First-principles data

Formula; Space group; Case; Functional; Remark; Result; lab value
Hg2Sb2Te5; P-3m1, No. 164; (0001) in-plane biaxial strain of +2%, no out-of-plane cell relaxation; PBE+D3(BJ); doubtful; "average DOS within approximately ±0.2 eV of the Fermi level 0.253 states/eV per atom; elastic strain energy 7.970 meV per atom"; -
Ga2Cu; P-3m1, No. 164; -; DFT-PBEsol; -; "average DOS within approximately ±0.2 eV of the Fermi level 0.263 states/eV per atom; Fermi velocity averaged over the Fermi surface 10.93 10⁵ m/s; arithmetic mean of the Voigt and Reuss shear moduli 33.49 GPa; E_Hill 89.69 GPa; C11 111.8 GPa; C12 76.01 GPa"; -
γ-TiCu; P4/nmm; -; DFT-PBE; -; "average DOS within approximately ±0.2 eV of the Fermi level 0.626 states/eV per atom; Fermi velocity averaged over the Fermi surface 3.753 10⁵ m/s"; -
niobium; Im-3m, No. 229; -; DFT-PBEsol; -; "average DOS within approximately ±0.2 eV of the Fermi level 1.478 states/eV per atom; Fermi velocity averaged over the Fermi surface 5.744 10⁵ m/s"; -
B2 ScPt; -; -; DFT-PBEsol; -; "average DOS within approximately ±0.2 eV of the Fermi level 0.585 states/eV per atom; Fermi velocity averaged over the Fermi surface 7.679 10⁵ m/s; direction-averaged Drude plasma frequency 7.317 eV; (ρλ)_avg over directions 7.178 10⁻¹⁶ Ω m²"; -
zinc blende iron mononitride(110) surface; -; 22.1 Å thick film; DFT-PBEsol; doubtful; average DOS within approximately ±0.2 eV of the Fermi level 0.629 states/eV per atom; -
TiCrC2; R-3m; -; MS2; -; "average DOS within approximately ±0.2 eV of the Fermi level 0.462 states/eV per atom; Fermi velocity averaged over the Fermi surface 3.092 10⁵ m/s"; -
WC-type niobium nitride; -; +1% [11-20] uniaxial strain; DFT (LDA); -; "average DOS within approximately ±0.2 eV of the Fermi level 0.125 states/eV per atom; direction-averaged Drude plasma frequency 1.787 eV; (ρλ)_avg over directions 51.88 10⁻¹⁶ Ω m²; elastic strain energy 1.734 meV per atom; stress along the uniaxial loading direction (positive for tension) 5.356 GPa"; NbN (Fm-3m): plasma energy = 9.15 eV (film, Drude-Lorentz fit to a published dielectric function)
NbW(010) surface; Cmmm, No. 65; 20.5 Å thick film; DFT-PBEsol; -; average DOS within approximately ±0.2 eV of the Fermi level 0.761 states/eV per atom; -
FeSi-type rhenium monosilicide; -; -; DFT-PBEsol; -; "average DOS within approximately ±0.2 eV of the Fermi level 0.647 states/eV per atom; arithmetic mean of the Voigt and Reuss shear moduli 105.5 GPa; E_Hill 280.4 GPa; C11 351.5 GPa; C12 235.2 GPa; C44 157.0 GPa"; -
HfNbN2; P-6m2; -; DFT (r2SCAN); -; "average DOS within approximately ±0.2 eV of the Fermi level 0.426 states/eV per atom; Fermi velocity averaged over the Fermi surface 3.459 10⁵ m/s; direction-averaged Drude plasma frequency 3.653 eV; basal-plane Drude plasma energy ħω_p 4.173 eV; free-carrier plasma energy in the c direction 2.282 eV; (ρλ)_avg over directions 14.31 10⁻¹⁶ Ω m²"; -
NbRu2; I4/mmm, No. 139; in the unit cell of MoRu2; r2SCAN+SOC; -; "average DOS within approximately ±0.2 eV of the Fermi level 0.815 states/eV per atom; Fermi velocity averaged over the Fermi surface 4.322 10⁵ m/s"; -